Task: estimate the r2SCAN+rVV10 result for C15H6CuN7S in Pmn2_1.
Answer: energy above the ground-state hull 350 meV/atom, E_coh 5.47 eV/atom and calculated density 1.74 g cm⁻³

Q: What does r2SCAN+rVV10 give for K2Li2PaTe4 in C2/m?
A: The energy above the ground-state hull is 0.0 meV/atom, the E_coh is 3.69 eV/atom, the calculated density is 4.79 g cm⁻³ and the formation energy per atom including spin-orbit coupling is -1.240 eV/atom.

Q: What does r2SCAN+rVV10 give for TlCuHgSe2 in P2/c?
A: The energy above the ground-state hull is 86 meV/atom, the E_coh is 2.75 eV/atom, the calculated density is 7.92 g cm⁻³ and the formation energy per atom including spin-orbit coupling is -0.196 eV/atom.

As measured, CuSbS2 (Pnma) has a formation enthalpy of -126.9 kJ/mol (powder, 298 K, EMF with a Cu+ solid electrolyte). As measured, CuSbS2 (chalcostibite, Pnma) has a density of 5.01 g/cm³ (calculated from X-ray cell).
Q: What does r2SCAN+rVV10 give for CuSbS2 in P-1?
A: The energy above the ground-state hull is 137 meV/atom, the E_coh is 3.46 eV/atom, the calculated density is 4.55 g cm⁻³ and the formation energy per atom including spin-orbit coupling is -0.187 eV/atom.

Q: What does r2SCAN+U give for KPu2Br6 in P-31m?
A: The energy above the ground-state hull is 0.0 meV/atom and the calculated density is 4.73 g cm⁻³.

Task: estimate the r2SCAN+rVV10 result for AsN in C2/m.
Answer: energy above the ground-state hull 24 meV/atom, E_coh 3.93 eV/atom and calculated density 3.13 g cm⁻³

In experiments on MgH2 (P42/mnm), the cohesive energy is 658.3 kJ/mol (298.15 K, atomisation enthalpy at 298 K). In experiments on MgH2 (tetragonal, P42/mnm), the density is 1.45 g/cm³ (298 K).
Task: estimate the DFT (r2SCAN) result for gamma-MgH2.
Answer: energy above the ground-state hull 0.0 meV/atom, E_coh 2.39 eV/atom and calculated density 1.47 g cm⁻³

Q: What does DFT (r2SCAN) give for SrMn2AsN2 in P-1?
A: The energy above the ground-state hull is 215 meV/atom, the E_coh is 4.06 eV/atom and the calculated density is 4.39 g cm⁻³.

Task: estimate the r2SCAN+U result for Rb3CuPd2F9 in C2/m.
Answer: energy above the ground-state hull 10 meV/atom and calculated density 5.13 g cm⁻³

Experimentally, SbSBr (Pnma) has a density of 4.94 g/cm³ (298 K, X-ray).
Q: What does r2SCAN+rVV10 give for SbSBr in Pnma?
A: The energy above the ground-state hull is 0.0 meV/atom, the E_coh is 2.97 eV/atom, the calculated density is 4.83 g cm⁻³ and the formation energy per atom including spin-orbit coupling is -0.507 eV/atom.

Q: What does DFT (r2SCAN) give for ordered K1.5Na0.5ZnGe in Pm?
A: The energy above the ground-state hull is 15 meV/atom, the E_coh is 1.98 eV/atom and the calculated density is 2.96 g cm⁻³.

Q: What does DFT (r2SCAN) give for Na6PoO5 in I4mm?
A: The energy above the ground-state hull is 25 meV/atom, the E_coh is 3.33 eV/atom, the calculated density is 4.16 g cm⁻³ and the formation energy per atom including spin-orbit coupling is -1.374 eV/atom.

Task: estimate the DFT (r2SCAN) result for La2AgBiS5 in Pnma.
Answer: energy above the ground-state hull 0.0 meV/atom, E_coh 4.65 eV/atom, calculated density 5.82 g cm⁻³ and formation energy per atom including spin-orbit coupling -1.520 eV/atom

Task: estimate the DFT (r2SCAN) result for Ba8Al10O5(BO3)12 in P-1.
Answer: energy above the ground-state hull 0.0 meV/atom, E_coh 6.50 eV/atom and calculated density 3.85 g cm⁻³

Task: estimate the DFT (r2SCAN) result for RbZn(HSeO3)2Cl in P2/c.
Answer: energy above the ground-state hull 0.0 meV/atom, E_coh 3.56 eV/atom and calculated density 3.55 g cm⁻³

Q: What does r2SCAN+rVV10 give for Rb2SiOS2 in C2/m?
A: The energy above the ground-state hull is 50 meV/atom, the E_coh is 4.34 eV/atom and the calculated density is 2.92 g cm⁻³.

Task: estimate the DFT (r2SCAN) result for AgTiO(PO4) in C2/c.
Answer: energy above the ground-state hull 27 meV/atom, E_coh 5.50 eV/atom and calculated density 4.74 g cm⁻³

Task: estimate the r2SCAN+U result for Na3PuBr7 in Cm.
Answer: energy above the ground-state hull 65 meV/atom and calculated density 3.68 g cm⁻³

Task: estimate the r2SCAN+U result for CoMn2O4 in P4_1.
Answer: energy above the ground-state hull 32 meV/atom and calculated density 5.13 g cm⁻³

When KAgSe (PbFCl type, P4/nmm) is measured, the density is 4.84 g/cm³ (X-ray density, X-ray diffraction).
Q: What does r2SCAN+rVV10 give for KAgSe in P63/mmc?
A: The energy above the ground-state hull is 0.0 meV/atom, the E_coh is 3.07 eV/atom and the calculated density is 4.73 g cm⁻³.

Task: estimate the r2SCAN+rVV10 result for Li2Tl2NpSe4 in C2/m.
Answer: energy above the ground-state hull 20 meV/atom, E_coh 3.80 eV/atom, calculated density 7.05 g cm⁻³ and formation energy per atom including spin-orbit coupling -1.115 eV/atom

Q: What does r2SCAN+rVV10 give for Rb2NaAsBr6 in P2_1/c?
A: The energy above the ground-state hull is 28 meV/atom, the E_coh is 2.83 eV/atom and the calculated density is 3.90 g cm⁻³.

Q: What does DFT (r2SCAN) give for Rb3K2AgF6 in C2/m?
A: The energy above the ground-state hull is 31 meV/atom, the E_coh is 3.59 eV/atom and the calculated density is 3.93 g cm⁻³.

Q: What does r2SCAN+U give for NiSc2NpO8 in C2/m?
A: The energy above the ground-state hull is 126 meV/atom, the calculated density is 5.90 g cm⁻³ and the formation energy per atom including spin-orbit coupling is -2.817 eV/atom.

Q: What does r2SCAN+rVV10 give for Ba3As4O in P21/c?
A: The energy above the ground-state hull is 4 meV/atom, the E_coh is 4.19 eV/atom and the calculated density is 5.34 g cm⁻³.

Task: estimate the DFT (r2SCAN) result for LiLuCu2F8 in I422.
Answer: energy above the ground-state hull 31 meV/atom, E_coh 4.62 eV/atom and calculated density 5.59 g cm⁻³

Q: What does DFT (r2SCAN) give for Rb3OsH7 in Fmm2?
A: The energy above the ground-state hull is 0.0 meV/atom, the E_coh is 2.76 eV/atom, the calculated density is 4.44 g cm⁻³ and the formation energy per atom including spin-orbit coupling is -0.326 eV/atom.

Experimentally, Al6(BO3)5F3 (P63/m) has a density of 3.28 g/cm³ (jeremejevite, calculated from X-ray cell).
Q: What does DFT (r2SCAN) give for jeremejevite (Al6(BO3)5F3)?
A: The energy above the ground-state hull is 0.0 meV/atom, the E_coh is 6.49 eV/atom and the calculated density is 3.29 g cm⁻³.

Task: estimate the r2SCAN+rVV10 result for K3SmAc2Te6 in C2/m (remark: 4f levels left out).
Answer: energy above the ground-state hull 9 meV/atom, calculated density 5.25 g cm⁻³ and formation energy per atom including spin-orbit coupling -1.702 eV/atom

Task: estimate the r2SCAN+rVV10 result for C26H32N2O2 in P1.
Answer: energy above the ground-state hull 152 meV/atom, E_coh 4.80 eV/atom and calculated density 1.25 g cm⁻³

Task: estimate the r2SCAN+U result for Na4NiRuO6 in C2.
Answer: energy above the ground-state hull 25 meV/atom and calculated density 4.45 g cm⁻³

Task: estimate the DFT (r2SCAN) result for Ra3Os2O9 in R-3m.
Answer: energy above the ground-state hull 0.0 meV/atom, E_coh 5.35 eV/atom, calculated density 9.66 g cm⁻³ and formation energy per atom including spin-orbit coupling -2.056 eV/atom